Calculated properties

magnesium-doped GaAs containing 32 mol% AlAs, with a dopant concentration of 10^19.5 cm⁻³, after growth in 10^−0.5 bar of hydrogen at 900 °C and anion share 0.65 followed by annealing at 575 °C; VASP (PBEsol); log10 of the hole concentration in cm⁻³ 19.50; acceptor binding energy 0.0322 eV; log10 of the compensating charge concentration in cm⁻³ 15.62; base-10 logarithm of the equilibrium solubility in cm⁻³ 19.67; solute supersaturation Δμ -0.0657 eV
rubidium lithium vanadium oxide Rb2LiVO4 in Cmc2_1; r2SCAN, static, by perturbation theory; static Kurtz–Perry coefficient d_KP 1.64 pm/V; static SHG coefficient d for parallel polarizations in the optimal direction 2.70 pm/V
anatase (TiO2), biaxially strained by +1% in the (001) plane; PBEsol; cell parameter a 3.811 Å; c-axis length 9.424 Å; density 3.876 g/cc; average nearest-neighbor distance ⟨d_NN⟩ 1.943 Å; minimum distance from O to its nearest neighbors 1.943 Å; maximum first-shell bond length around oxygen 1.974 Å [experiment: unstrained TiO2 (I41/amd): a = 3.787, c = 9.547 Å (powder X-ray diffraction); unstrained TiO2 (anatase, I41/amd): density 3.9 g/cm³ (theoretical density)]
corundum-type In2O3 in R-3c, (0001) surface, 12.3 Å film; PBE; conduction band minimum below the vacuum level 5.07 eV [experiment: In2O3 (Ia-3): surface electron affinity 4.45 eV]
lithium copper aluminum selenide Li4CuAlSe4 in P2_1/m; HSE06; calculated bandgap 3.13 eV
(001)-oriented β-TaNO surface in P2_1/c, 5.1 Å slab; LDA; calculated bandgap 1.84 eV [experiment: bulk TaNO (P21/c): band gap 2.4 eV]
lanthanum ruthenium nitride La3RuN in Pnma; r2SCAN; atomic volume 23.8 A^3/atom
AlB2-type VB2, [11-20] axis strained uniaxially by -0.75%; PBEsol; mean strain normal to the load axis 0.142 %
CaAg intermetallic in P4/mmm; PW91; DOS within ~0.4 eV of E_F 0.667 states/eV per atom
(001)-oriented C49 ZrSi2 surface, 7.3 Å slab; r2SCAN+rVV10 (remark: doubtful: it includes the strain energy of another functional's geometry); surface formation energy 1.78 J/m²
rock-salt BaS in Fm-3m; PBEsol (remark: without LO-TO splitting); maximum zone-center phonon frequency (no LO-TO splitting) 145 cm-1 [experiment: highest zone-centre phonon 150 cm⁻¹ (infrared reflection TO mode)]
NbVCN in P-3m1; r2SCAN; net magnetic moment μ 0.00 μ_B/atom
smithsonite (ZnCO3), under 10 GPa pressure; PBEsol; C33 199.3 GPa; C44 59.82 GPa; Hill-averaged Poisson ratio 0.332; longitudinal wave velocity of the polycrystalline aggregate 7.525 km s⁻¹; polycrystalline shear wave velocity 3.772 km s⁻¹; Debye characteristic temperature from elastic data 612.1 K
ordered V3Ga0.5Al0.5 in Pm-3; PBE; calculated bandgap 0.00 eV
thallium chloride TlCl3 in C2/m; DD-RSH-CAM with spin-orbit coupling; calculated E_g^dir − E_g (DD-RSH-CAM) 0.11 eV
WO2Br2 in Fmm2; r2SCAN+D4; density 5.55 g/cc; energy above the convex hull of competing phases -31 meV/atom
gallium aluminum phosphide Ga2AlP3 in P3m1; PET-OMAD-S (machine-learned potential); incompressibility 80 GPa
hexagonal La(OH)3; r2SCAN; Raman shift of the strongest line above 50 cm⁻¹ 3789 cm-1; scattering efficiency S of the strongest band at Raman shifts above 50 cm⁻¹ 149.1 10⁻⁹ per cm and steradian; total Raman scattering efficiency above 50 cm⁻¹ (excluding LO modes) 405.2 10⁻⁹ per cm and steradian; integrated intensity of the strongest Raman peak relative to the total above 50 cm⁻¹ (LO modes excluded) 37 %
lanthanum iodide LaI2 in Fm-3m; PBEsol; DOS within ~0.2 eV of E_F 1.810 states/eV per atom; mean Fermi velocity ⟨v_F⟩ 1.567 10⁵ m/s; isotropically averaged Drude plasma energy 2.290 eV; mean ρ_0 × λ over crystal directions 14.72 10⁻¹⁶ Ω m²
ZnTe in F-43m; PBE; atomic volume 29.3 A^3/atom [experiment: volume 28.08 Å³/atom (diffraction)]
antifluorite Mg2Sn in Fm-3m, +1% biaxial strain in the (001) plane; PBEsol; lowest optical-branch frequency at the BZ center (negative for an imaginary mode) 185.5 cm-1
lithium iron hydride LiFeH3 in Pm-3m; r2SCAN; net magnetic moment μ 0.00 μ_B/atom
lithium lanthanum tin phosphide LiLaSnP2 in C2/m; r2SCAN; net magnetic moment μ 0.00 μ_B/atom
LiBe2H5 in Pmc21; PBE; calculated direct gap E_g^dir 4.52 eV
cesium potassium cerium iodide Cs2KCeI6 in Fm-3m; PET-OMat, harmonic (on a structure that the potential relaxed and DFT didn't); lowest Γ-point optical phonon frequency from a machine-learned potential (negative if imaginary) -25 cm-1; MLIP highest zone-center phonon frequency without the non-analytical correction 137 cm-1; lowest phonon frequency at cell-doubling wavevectors from a machine-learning potential (negative if imaginary) -24 cm-1; imaginary soft-mode frequency from an ML potential (most negative value, 0 if none) -25 cm-1; maximum phonon frequency (machine-learning potential) 151 cm-1; wavenumber of the octahedral tilting phonon calculated with a machine-learned force field (negative when imaginary) -25 cm-1
As2O3 in R3m; r2SCAN+rVV10; density 3.68 g/cc; energy above the convex hull of competing phases 80 meV/atom; E_coh per atom 4.15 eV atom⁻¹ [experiment: As2O3 (amorphous): density 3.7 g/cm³; As2O3 (arsenolite, Fd-3m): cohesive energy 4.1007 eV per atom (0 K)]
Pd, [110], [001] shear strain component = +2.25%; PBE; DOS within ~0.2 eV of E_F 2.089 states/eV per atom; mean Fermi velocity ⟨v_F⟩ 2.953 10⁵ m/s; isotropically averaged Drude plasma energy 7.473 eV; mean ρ_0 × λ over crystal directions 4.106 10⁻¹⁶ Ω m² [experiment: unstrained Pd (Fm-3m): plasma energy 5.46 eV (Drude fit by eye to infrared optical constants)]
cesium niobium oxide CsNbO3 in C2/m; r2SCAN; atomic volume 18.5 A^3/atom [experiment: CsNbO3 (P21/c): volume 18.67 Å³/atom (diffraction)]
900 °C-grown Si with 10^20.4/cm³ Ga doping; our DFT code (r2SCAN); log10 of the hole concentration in cm⁻³ 20.40; base-10 logarithm of the equilibrium solubility in cm⁻³ 20.09; solute supersaturation Δμ 0.158 eV
Cs2PdBr4Cl2 in I4/mmm; HSE06; calculated direct gap E_g^dir 1.54 eV
thallium lead tantalum oxide TlPb2Ta3O10 in Pmm2; r2SCAN; VB1–VB2 splitting at the VBM 0.32 eV; closest approach in energy of the next band to the lowest conduction band in the vicinity of the CBM 0.00 eV; minimum splitting between the top two valence bands near the VBM 0.14 eV; abs(E_c↑ − E_c↓) 0.00 eV; abs(E_v↑ − E_v↓) 0.00 eV
AlBPSb in P3m1; PBEsol (remark: without LO-TO splitting); maximum zone-center phonon frequency (no LO-TO splitting) 660 cm-1